{"formula": "AgBiOTe", "sg": "No. 129", "case": "under +0.75% shear between [001] and [110]", "xc": "DFT (PBEsol)", "lowest optical phonon at the zone centre (negative if imaginary) [cm⁻¹]": 41.37}
{"formula": "Zr2S", "sg": "No. 194", "case": "uniaxially strained by -0.75% along [0001]", "xc": "DFT (LDA)", "lowest optical phonon at the zone centre (negative if imaginary) [cm⁻¹]": 78.19}
{"formula": "Ru5Ge", "sg": "No. 164", "xc": "DFT (PBEsol)", "lowest optical phonon at the zone centre (negative if imaginary) [cm⁻¹]": -109.4}
{"formula": "ordered LaGe0.5Si0.5", "sg": "No. 38", "xc": "DFT (PBEsol)", "lowest optical phonon at the zone centre (negative if imaginary) [cm⁻¹]": 105.7, "electron-phonon coupling constant λ": 0.412, "electrons' mean free path at 300 K [nm]": 3.750}
{"formula": "Mg4CuGa", "sg": "No. 97", "xc": "DFT (LDA)", "lowest optical phonon at the zone centre (negative if imaginary) [cm⁻¹]": 129.8}
{"formula": "krypton (Kr)", "sg": "No. 194", "case": "uniaxially strained by +1% along [1-100]", "xc": "r2SCAN+D3(BJ)", "lowest optical phonon at the zone centre (negative if imaginary) [cm⁻¹]": 23.55}
{"formula": "La3Al2", "sg": "Immm", "case": "on the lattice of La3In2", "xc": "DFT (PBEsol)", "lowest optical phonon at the zone centre (negative if imaginary) [cm⁻¹]": -29.99}
{"formula": "Na4ZnAs2", "sg": "No. 166", "case": "ε_biax = -1.6% in the (0001) plane", "xc": "DFT (r2SCAN)", "lowest optical phonon at the zone centre (negative if imaginary) [cm⁻¹]": 41.68}
{"formula": "BaCaZnBi2", "sg": "No. 36", "case": "+1.5% biaxial (001) strain at constant perpendicular cell length", "xc": "DFT (PBEsol)", "lowest optical phonon at the zone centre (negative if imaginary) [cm⁻¹]": 39.06}
{"formula": "ordered AlAs0.4Sb0.6", "sg": "No. 166", "case": "ε_biax = -1% in the (11-20) plane", "xc": "DFT (r2SCAN)", "lowest optical phonon at the zone centre (negative if imaginary) [cm⁻¹]": 46.66}
{"formula": "CdHgS2", "sg": "R3m", "xc": "DFT (PBEsol)", "lowest optical phonon at the zone centre (negative if imaginary) [cm⁻¹]": 22.76}
{"formula": "chalcopyrite silver indium selenide", "case": "uniaxially strained by -3% along [110]", "xc": "hybrid DFT (HSE06)", "lowest optical phonon at the zone centre (negative if imaginary) [cm⁻¹]": 29.62}
{"formula": "FrCs3Br4", "sg": "No. 65", "case": "-2.25% biaxial (010) strain at constant perpendicular cell length", "xc": "DFT (r2SCAN)", "lowest optical phonon at the zone centre (negative if imaginary) [cm⁻¹]": 20.41, "mean electronic relative permittivity": 2.530, "long-wavelength refractive index (mean over directions)": 1.591}
{"formula": "CdBe4S2Se3", "sg": "No. 160", "xc": "DFT (r2SCAN)", "lowest optical phonon at the zone centre (negative if imaginary) [cm⁻¹]": 44.13, "mean electronic relative permittivity": 5.511, "long-wavelength refractive index (mean over directions)": 2.348, "birefringence (extraordinary less ordinary index)": 0.061}
{"formula": "BaAl2PbO6", "sg": "No. 148", "xc": "MACE-MPA-0 (machine-learned potential)", "lowest optical phonon at the zone centre (negative if imaginary) [cm⁻¹]": 62.48}
{"formula": "Ta2Li", "sg": "No. 11", "case": "under 20 GPa", "xc": "CHGNet 0.3.0 (machine-learned potential)", "lowest optical phonon at the zone centre (negative if imaginary) [cm⁻¹]": 55.03}
{"formula": "CS14", "sg": "No. 166", "case": "under 6 GPa", "xc": "vdW-DF-cx", "lowest optical phonon at the zone centre (negative if imaginary) [cm⁻¹]": 40.19}
{"formula": "silver metaborate (AgBO2)", "sg": "No. 12", "xc": "rev-vdW-DF2", "lowest optical phonon at the zone centre (negative if imaginary) [cm⁻¹]": 91.38}
{"formula": "ordered Al2CS0.5Se0.5", "sg": "No. 82", "case": "under +1.8% shear between [100] and [001]", "xc": "DFT (PBEsol)", "lowest optical phonon at the zone centre (negative if imaginary) [cm⁻¹]": 157.3, "mean electronic relative permittivity": 7.079, "long-wavelength refractive index (mean over directions)": 2.661}
{"formula": "GaAl2PSb2", "sg": "P3m1", "case": "+3.6% biaxial strain in the (0001) plane", "xc": "DFT (PBEsol)", "lowest optical phonon at the zone centre (negative if imaginary) [cm⁻¹]": 45.25, "mean lattice thermal conductivity at 300 K [W/(m K)]": 10.87, "lattice thermal conductivity across the c axis at 300 K [W/(m K)]": 10.79, "lattice thermal conductivity along the c axis at 300 K [W/(m K)]": 11.02, "mean lattice thermal conductivity at 300 K with a single isotope of each element [W/(m K)]": 11.02}
{"formula": "HfTeH2", "sg": "No. 160", "xc": "PBEsol+D3(BJ)+SOC", "lowest optical phonon at the zone centre (negative if imaginary) [cm⁻¹]": 142.5}
{"formula": "ordered YP0.5Sb0.5", "sg": "No. 123", "xc": "hybrid DFT (HSE06)", "lowest optical phonon at the zone centre (negative if imaginary) [cm⁻¹]": 76.98}
{"formula": "Ga4Pb", "sg": "I4/m", "xc": "DFT (r2SCAN)", "lowest optical phonon at the zone centre (negative if imaginary) [cm⁻¹]": 15.37}
{"formula": "LaRuSn", "sg": "No. 129", "xc": "HSE12s", "lowest optical phonon at the zone centre (negative if imaginary) [cm⁻¹]": 83.23}
{"formula": "B2 ruthenium aluminide", "sg": "No. 221", "case": "under +3% shear between [001] and [110]", "xc": "hybrid DFT (HSE06)", "lowest optical phonon at the zone centre (negative if imaginary) [cm⁻¹]": 296.8}
{"formula": "RuCo2Ni2", "sg": "No. 166", "case": "ε_biax = +0.8% in the (0001) plane", "xc": "DFT (PBEsol)", "lowest optical phonon at the zone centre (negative if imaginary) [cm⁻¹]": 88.12}
{"formula": "ScAgCuSi", "sg": "No. 216", "xc": "DFT (PBEsol)", "lowest optical phonon at the zone centre (negative if imaginary) [cm⁻¹]": 111.7}
{"formula": "β-MoB", "sg": "Cmcm", "case": "+0.5% biaxial strain in the (010) plane", "xc": "hybrid DFT (HSE06)", "lowest optical phonon at the zone centre (negative if imaginary) [cm⁻¹]": 203.1}
{"formula": "cesium hexafluorobromate (CsBrF6)", "sg": "No. 166", "case": "+2.25% biaxial (11-20) strain at constant perpendicular cell length", "xc": "DFT (LDA)", "lowest optical phonon at the zone centre (negative if imaginary) [cm⁻¹]": 32.25}
{"formula": "ordered Mg0.6Hg0.4Se", "sg": "No. 119", "xc": "DFT (PBEsol)", "lowest optical phonon at the zone centre (negative if imaginary) [cm⁻¹]": 19.84}
{"formula": "PbSn4Se5", "sg": "No. 166", "xc": "MACE-MPA-0 (machine-learned potential)", "lowest optical phonon at the zone centre (negative if imaginary) [cm⁻¹]": 33.25}
{"formula": "magnesium orthogermanate (Mg2GeO4)", "sg": "No. 121", "experiment": "Mg2GeO4 (Fd-3m): refractive index 1.769 (powder, at 589 nm, grain immersion in white light)", "xc": "DFT (r2SCAN)", "lowest optical phonon at the zone centre (negative if imaginary) [cm⁻¹]": 225.2, "mean electronic relative permittivity": 2.686, "long-wavelength refractive index (mean over directions)": 1.639, "birefringence (extraordinary less ordinary index)": 0.035}